First-principles data

DFT-r2SCAN predicts that CaBi2TiO6 [R3] has an electrons per atom (filled shells, Bi 6s) of 1.7, a band centre from the valence band top (filled shells, Bi 6s) of -8.28 eV, an electrons per atom (filled shells, Bi 6p) of 1.4, a band centre from the valence band top (filled shells, Bi 6p) of -3.55 eV, an electrons per atom (filled shells, Ti 3d) of 2.0 and a band centre from the valence band top (filled shells, Ti 3d) of -3.06 eV.
DFT-r2SCAN predicts that orthorhombic CaSc2Cu4Si4 (calcium scandium copper silicide) [No. 71] has a states at the Fermi level per eV per atom of its element (Ca 3d) of 0.29, a states at the Fermi level per eV per atom of its element (Sc 3d) of 0.49, a states at the Fermi level per eV per atom of its element (Cu 3d) of 0.11 and a states at the Fermi level per eV per atom of its element (Si 3p) of 0.29.
DFT-HSE06 predicts that the boron–lithium complex (B_Mg–Li_Mg) in magnesium oxide (MgO) (remark: at or just beyond a band edge in HSE06) has a transition level above valence band (-1/-2) of 6.56 eV and a transition level below conduction band (-1/-2) of -0.02 eV.
r²SCAN+SOC gives electron carriers in wurtzstannite CZTS (remark: The undoped crystal's own electrons and holes change the coefficient by 10 μV/K or more up to 10¹⁸ per cm³ at 600 K and up to 10¹⁹ at 900 K, and the second set's often at heavier doping and lower temperature too. Those values hang on the gap, and on giving electrons and holes the same relaxation time. r2SCAN usually makes a gap too narrow. HSE06 gives these bands a gap of 1.22 eV) a highest power factor over relaxation time (with a coefficient of at least 100 microvolt per K, 600 K) of 3.7 ×10¹⁰ W/(m K² s) and a highest power factor over relaxation time (with a coefficient of at least 100 microvolt per K, 900 K) of 15 ×10¹⁰ W/(m K² s).
r²SCAN+rVV10 gives hexagonal MnSb2Se5 [No. 194] a calculated band gap of 0.00 eV.
DFT-HSE06 predicts that hexagonal CsTlSc2S4 (cesium thallium scandium sulfide) [No. 187] has a calculated least direct gap of 3.00 eV, a calculated band gap with spin-orbit coupling of 1.97 eV and a calculated least direct gap with spin-orbit coupling of 2.98 eV.
DFT-r2SCAN gives BaBe2(PO4)2 [P-3] a density of 3.48 g/cm³ and a cohesive energy of 5.92 eV/atom. Experiment gives BaBe2(PO4)2 (minjiangite, P6/mmm) a density of 3.507 g/cm³ (single crystal, X-ray density).
r²SCAN+rVV10 gives tetragonal BaMg2Sb2 (barium magnesium antimonide) [No. 139] (T = 300 K) a median speed (heat carriers along the worst direction) of 1.5 km/s and a median lifetime (heat carriers along the worst direction) of 11 ps.
HISS gives the (001) surface of BaPdGe [P213] (13.5 Å film) a density of states within about 0.2 eV of the Fermi level of 0.390 states/eV per atom.
r²SCAN+rVV10 predicts that triclinic C17H10Br2O4S [No. 2] has a nearest neighbours (C–H) of 1.08 Å, a nearest neighbours (C–O) of 1.23 Å, a nearest neighbours (C–C) of 1.34 Å, a nearest neighbours (O–S) of 1.45 Å and a nearest neighbours (C–Br) of 1.89 Å.
DFT-r2SCAN predicts that hexagonal Sc3Ag3Ge2Si [No. 189] has a field gradient Vzz (Ge) of -6.09 ×10²¹ V/m², a field gradient's asymmetry (Ge) of 0.00, a quadrupole coupling size (Ge) of 28.9 MHz, a highest NQR line (Ge) of 4.81 MHz, a field gradient Vzz (Si) of 1.27 ×10²¹ V/m² and a field gradient's asymmetry (Si) of 0.00.
r²SCAN+rVV10 with HSE06 band edges predicts that a P42/nmc ZrO2(101)/I4/mmm Ba2PbO4(112) stack has a valence offset (film less substrate) of -0.82 eV and a conduction offset (film less substrate) of 2.46 eV.
DFT-PBEsol predicts that orthorhombic ScAl4N5 (scandium aluminum nitride) [No. 71] (biaxially strained by -1.2% in the (001) plane) has a mean electron mass of 0.47 electron masses.
PET-OMat-S (machine-learned potential) predicts that MgGaSbS [R3m] has an energy of formation of -0.67 eV per atom.
r²SCAN+rVV10 predicts that Re2OF8 [C2/m] has a mean electron mass of 16.00 electron masses.
DFT-r2SCAN predicts that monoclinic Ca-Mg-Zn compound Ca3Mg7Zn4 [No. 12] has an absorption of a small sphere in water (400 to 700 nm) of 20 μm²/μm³ and an absorption of a small sphere in water (700 to 1350 nm) of 2.5 μm²/μm³.
DFT-HSE06 gives monoclinic GeOSe [No. 14] a calculated layer band gap of 3.78 eV.
DD-RSH-CAM predicts that interstitial H in AlVO4 [P-1] has a transition level above valence band (+1/0) of 3.07 eV and a transition level below conduction band (+1/0) of 3.54 eV.
DFT-r2SCAN gives Mg2InNpO6 [R3] a nearest neighbours (Mg–O) of 2.03 Å, a nearest neighbours (In–O) of 2.14 Å and a nearest neighbours (Np–O) of 2.14 Å.
DFT-HSE06 gives lithium replacing beryllium in cubic Cd3BeS4 (cadmium beryllium sulfide) [No. 215] a transition level above valence band (+1/-1) of 0.37 eV and a transition level below conduction band (+1/-1) of 2.38 eV.
DFT-r2SCAN gives tetragonal SrPdAuSi2 (strontium palladium gold silicide) [No. 119] (uniaxial strain ∥ [110]: -2.4%) a density of states within about 0.2 eV of the Fermi level of 0.421 states/eV per atom, an energy relative to the unstrained cell of 3.183 meV/atom and a uniaxial stress, positive in tension of -2.363 GPa.
r²SCAN+D3(BJ) predicts that 2H-tin disulfide [No. 164] (biaxially strained by +1.6% in the (10-10) plane, cell otherwise fixed) (remark: without LO-TO splitting) has a top optical phonon of 340 cm⁻¹. Experimentally, unstrained SnS2 (P-3m1) has a highest zone-centre phonon of 339 cm⁻¹ (single crystal, room-temperature far-infrared reflectivity).
DFT-r2SCAN predicts that tetragonal CaNi2GeP [No. 107] has a unscreened plasma energy of free electrons of 4.70 eV, a least unscreened plasma energy over polarisations of 4.47 eV, a lowest plasmon of 16.84 eV, a sunlight absorbed by an opaque piece of 46 %, a daylight through a 10 nm film of 42 % and a width of hyperbolic range of 0.00 eV.
DFT-r2SCAN gives hexagonal MgBe3TiB3P3O18 [No. 188] a mean linear thermal expansion at 300 K in the full quasi-harmonic approximation by r2SCAN of 0.5 10⁻⁶/K, a share of the positive part of the expansion at 300 K that modes with a negative Grüneisen parameter cancel, by r2SCAN of 82 %, a lowest thermal expansion in any direction at 300 K by r2SCAN of 0.0 10⁻⁶/K and a highest thermal expansion in any direction at 300 K by r2SCAN of 0.8 10⁻⁶/K.